First-principles data

According to r²SCAN, Hf3ZrMn2 (P4/mmm) has a distance between the nearest hafnium and manganese atoms of 2.89 Å and a shortest Zr–Zr bond length of 3.11 Å.
At the r²SCAN level, VFeCu (No. 63) shows a L* value of 77, a CIE a* of 1, a CIELAB yellow-blue coordinate b* of 1 and a chroma C* of 1.
At the r²SCAN level, Ag5Pb2O6 (No. 162) shows a theoretical energy gap including spin-orbit interaction of 0.00 eV. In experiments on it, the band gap is 0 eV (a metal, no gap).
At the TM level, Ta2SnO6 (No. 12) shows a theoretical energy gap of 2.24 eV.